Simulation summary

Within r²SCAN+U, orthorhombic FeLi3Cs2O4 (Ibam) is found to have an E_f of -1.83 eV per atom.
Within PBEsol, monoclinic Pt5IrWMo (Cm) (superlattice with a 2 + 2 repeat) is found to have an E_f of -0.24 eV per atom.
Within PBEsol, orthorhombic IrNiRhRu (Cmm2) is found to have an E_f of 0.36 eV per atom.
Within r²SCAN+rVV10, monoclinic C3H7N2O4PS (P21/c) is found to have an E_f of -0.78 eV per atom.
triclinic MoSnAu2S6 (P-1) was studied in r²SCAN+rVV10, where its E_f equals -0.41 eV per atom.
Within r2SCAN, orthorhombic HgCd2MgO4 (Cmmm) is found to have an E_f of -1.37 eV per atom.
hexagonal Hf4AuN2S (P-6m2) was studied in r2SCAN, where its E_f equals -1.43 eV per atom.
orthorhombic TiSc2Te4 (Cmmm) was studied in HSE06, where its E_f equals -1.25 eV per atom.
monoclinic TiZr2S4 (C2/m) was studied in r2SCAN, where its E_f equals -1.75 eV per atom.
cubic Sn5Al3Pt4 (P-43m) was studied in r2SCAN, where its E_f equals -0.64 eV per atom.
Within r²SCAN+SOC, cubic AlPt2Hf (Fm-3m) is found to have an E_f of -1.04 eV per atom.
FeCo5 (P-62m) was studied in RPA@PBEsol (remark: doubtful: it includes the strain energy of another functional's geometry), where its E_f equals 0.02 eV per atom.
B11 AgTi was studied in r2SCAN, where its E_f equals -0.06 eV per atom. When it is measured, the formation enthalpy is -3.199 kJ/mol (powder, direct synthesis calorimetry).
orthorhombic PtNa2S2 (Cmc21) was studied in r2SCAN, where its E_f equals -1.03 eV per atom.
Within r2SCAN, TiCr5Ga2 (P-4m2) is found to have an E_f of -0.06 eV per atom.
Within LAK, cubic Ca3SrPo4 (Pm-3m) is found to have an E_f of -1.44 eV per atom.
monoclinic Pt10TiTa (C2/m) was studied in PBEsol, where its E_f equals -0.59 eV per atom.
Within r2SCAN, tetragonal Co3Fe (P4/mmm) is found to have an E_f of 0.00 eV per atom.
tetragonal SnCuSb (I4mm) was studied in rVV10, where its E_f equals 0.17 eV per atom.
CaPdAs2O6 (R3) was studied in PBEsol, where its E_f equals -1.28 eV per atom.
hexagonal In3Al (P63/mmc) was studied in PBEsol, where its E_f equals 0.11 eV per atom.
Within r2SCAN, triclinic potassium metaarsenate (P-1) is found to have an E_f of -1.66 eV per atom.
Within PBEsol, KAlSe2 (C2) is found to have an E_f of -1.08 eV per atom.
Within r2SCAN, CsCl-type PdSc is found to have an E_f of -0.91 eV per atom. In experiments on it, the formation enthalpy is -179 kJ/mol, or -0.926 eV/atom.